{"compound": "B1 ZrC", "system": "electrons", "method": "HSE06+SOC", "maximum power factor per unit relaxation time (PF/τ) at 300 K [×10¹⁰ W/(m K² s)]": 1.9, "maximum power factor per unit relaxation time (PF/τ) at 600 K [×10¹⁰ W/(m K² s)]": 6.9, "maximum power factor per unit relaxation time (PF/τ) at 900 K [×10¹⁰ W/(m K² s)]": 14}
{"compound": "olivine-type BeAl2O4", "method": "r2SCAN", "number of 3p electrons per aluminum atom in filled states": 0.7, "band center ε_3p − E_VBM of occupied Al states [eV]": -3.59, "number of 2p electrons per oxygen atom in filled states": 5.1, "band center ε_2p − E_VBM of occupied O states [eV]": -2.55}
{"compound": "cubic Fr2KScF6", "space_group": "No. 225", "method": "r2SCAN", "energy separation ΔE to the next valence band [eV]": 0.00}
{"compound": "Co9FeO20", "space_group": "P-1", "method": "r2SCAN+U+rVV10", "G [GPa]": 41.8, "elastic modulus [GPa]": 106, "Poisson ratio (ν)": 0.27, "D_calc [g/cc]": 5.02, "K [GPa]": 47.1, "universal anisotropy index A^U": 11}
{"compound": "cubic V6AuGa", "space_group": "No. 200", "method": "r2SCAN", "imaginary part of the interband dielectric function at 0.5 eV": 74, "imaginary part of the interband dielectric function at 0.75 eV": 58, "imaginary part of the interband dielectric function at 1 eV": 47, "imaginary part of the interband dielectric function at 1.25 eV": 42, "imaginary part of the interband dielectric function at 1.5 eV": 40, "imaginary part of the interband dielectric function at 2 eV": 28}
{"compound": "monoclinic FeSbO2F2", "space_group": "No. 15", "method": "r2SCAN+U and PBEsol+U", "electronic dielectric constant": 5.47, "phonon contribution to the static permittivity": 14.0, "index of refraction (n)": 2.34, "birefringence Δn": 0.572, "sub-gap reflectivity R": 0.161, "αel [Å³ per formula unit]": 11.4}
{"compound": "Te(10-10) covered by Cu(110)", "method": "r2SCAN+rVV10", "shortest nearest-neighbor distance across the interface [Å]": 2.55, "interface dipole potential [eV]": 0.21}
{"compound": "La3SbO4Cl4", "space_group": "Pmm2", "method": "r2SCAN", "energy above the ground-state hull [meV/atom]": 0.0, "cohesive energy per atom [eV atom⁻¹]": 5.55, "D_calc [g/cc]": 5.31, "formation energy per atom including spin-orbit coupling [eV atom⁻¹]": -2.971}
{"compound": "orthorhombic RhIn2", "space_group": "No. 36", "system": "uniaxial [001] strain of +3%, laterally clamped", "method": "MACE-MPA-0 (machine-learned potential)", "elastic strain energy [meV/atom]": 6.234, "stress along the uniaxial loading direction (positive for tension) [GPa]": 2.820}
{"compound": "triclinic C24H38N6O4P2PdS4", "space_group": "No. 2", "method": "r2SCAN+rVV10", "conduction-band effective mass along a [mₑ]": 2.9, "electron effective mass me* at 19° to [011] [mₑ]": 41}
{"compound": "ZnTiO3(10-14) covered by Ho2O3(110)", "method": "r2SCAN+rVV10", "interface separation energy [J m-2]": 1.83, "shortest nearest-neighbor distance across the interface [Å]": 1.88, "interface dipole potential [eV]": -1.85}
{"compound": "tetragonal AlTi2O4", "space_group": "No. 82", "method": "r2SCAN+U", "remark": "elastically unstable", "elastic constant C16 [GPa]": -3.8}
{"compound": "orthorhombic Li2O", "space_group": "No. 62", "system": "zinc substituting for lithium, growth environment most conducive to this defect, lattice site 4c (0.14, 0.25, 0.58)", "method": "r2SCAN with HSE06 band edges", "formation energy in the +1 charge state with the Fermi level at the valence band maximum [eV]": -1.61, "formation energy in the 0 charge state with the Fermi level at the valence band maximum [eV]": 3.84, "formation energy in the -1 charge state with the Fermi level at the valence band maximum [eV]": 8.59, "formation energy in the -2 charge state with the Fermi level at the valence band maximum [eV]": 14.41, "formation energy in the -3 charge state with the Fermi level at the valence band maximum [eV]": 20.57}
{"compound": "trigonal LaAl2Si2", "space_group": "No. 164", "system": "+3% biaxial (0001) strain at constant perpendicular cell length", "method": "PET-MAD-S 1.6 (machine-learned potential)", "elastic strain energy [meV/atom]": 19.84, "average in-plane normal stress (+ tensile, − compressive) [GPa]": 4.524}
{"compound": "monoclinic CdZn2S3", "space_group": "No. 9", "system": "aluminum substituting for zinc, Wyckoff position 4a (0.0, 0.42, 0.0)", "method": "r2SCAN with HSE06 band edges", "(+1/0) charge transition level above the VBM [eV]": 2.79, "(+1/0) charge transition level below the CBM [eV]": 0.03}
{"compound": "rhombohedral GaN", "space_group": "No. 160", "lab value": "GaN (P63mc): volume 11.52 Å³/atom (diffraction)", "method": "Tersoff (force field)", "volume [A^3/atom]": 11.4}
{"compound": "tetragonal scheelite BiVO4", "lab value": "BiVO4 (C2/c): static permittivity 68 (polycrystal, microwave measurement at 5 GHz)", "method": "r2SCAN+rVV10", "εs": 58.1}
{"compound": "zinc-blende GeSi", "system": "gadolinium substituting for silicon, under the most favorable growth conditions for the defect", "method": "r2SCAN with HSE06 band edges", "formation energy in the -1 charge state with the Fermi level at the valence band maximum [eV]": 4.16}
{"compound": "triclinic Li5Mn2Fe3O10", "space_group": "No. 2", "method": "r2SCAN+U shifted to the HSE06 gap", "calculated absorption onset energy minus bandgap [eV]": 0.14, "absorption threshold for vertical transitions at α = 10 μm⁻¹ [eV]": 3.88, "optical absorption coefficient for vertical transitions at a wavelength of 589 nm [per μm]": 0.00, "η_max of an ideal 0.5 μm thick solar cell (direct transitions only) [%]": 7.1}
{"compound": "a-Ta2O5-Ga2O3-Bi2O3 (molar ratio 69:26:5)", "method": "r2SCAN", "remark": "a learned potential made the glass", "static relative permittivity": 16.432}
{"compound": "cubic Ac2Sn2O7", "space_group": "No. 227", "method": "HSE06", "calculated Eg^dir [eV]": 3.91, "calculated Eg (with SOC) [eV]": 3.77, "calculated Eg^dir (with SOC) [eV]": 3.77}
{"compound": "CaCu5-type LaCu5", "method": "r2SCAN", "critical temperature Tc (Coulomb pseudopotential μ* = 0.10) [K]": 1.4, "critical temperature Tc (Coulomb pseudopotential μ* = 0.16) [K]": 0.40}
{"compound": "rhombohedral Zr2V3Rh", "space_group": "No. 166", "method": "r2SCAN", "ε1 at 633 nm": -9.7, "ε2 at 633 nm": 29}
{"compound": "LaNiCuSn2", "space_group": "P4/nmm", "method": "r2SCAN", "volume [A^3/atom]": 21.0}
{"compound": "trigonal BaSrAg2Bi2", "space_group": "No. 164", "method": "r2SCAN+rVV10", "ε1 at 633 nm": 20, "ε2 at 633 nm": 22}
{"compound": "FrLuTe2", "space_group": "P63/mmc", "method": "PBEsol", "ΔEf [eV atom⁻¹]": -1.27}
{"compound": "tetragonal CaAg5Si", "space_group": "No. 123", "method": "r2SCAN", "calculated electronic band gap [eV]": 0.00}
{"compound": "Zr3Sn4Sb2", "space_group": "C2", "method": "r2SCAN", "Vzz(Sb) [×10²¹ V/m²]": -14.9, "EFG asymmetry parameter η at the Sb site": 0.98, "size of the Sb NMR quadrupolar coupling CQ [MHz]": 196, "Sb NQR frequency ν_NQR (highest line) [MHz]": 51.9}
{"compound": "triclinic C14H9CuN6S", "space_group": "No. 2", "method": "r2SCAN+rVV10", "band gap pressure coefficient [meV/GPa]": -7.3, "calculated band gap volume deformation potential [eV]": 0.10, "calculated volume deformation potential of the minimum direct band gap [eV]": 0.10, "K [GPa]": 13.9}
{"compound": "monoclinic La6AuAs5", "space_group": "No. 12", "method": "r2SCAN+rVV10", "electronic density of states N(EF) with SO coupling [per eV per atom]": 0.43}
{"compound": "orthorhombic ZnScAlO4", "space_group": "No. 74", "method": "r2SCAN", "remark": "without LO-TO splitting", "maximum zone-center phonon frequency (no LO-TO splitting) [1/cm]": 696}
{"compound": "monoclinic Pt2S3Se", "space_group": "No. 8", "system": "sheet, thickness of 2 layers", "method": "r2SCAN+D3(BJ)+SOC", "cleaving energy [J m-2]": 0.47}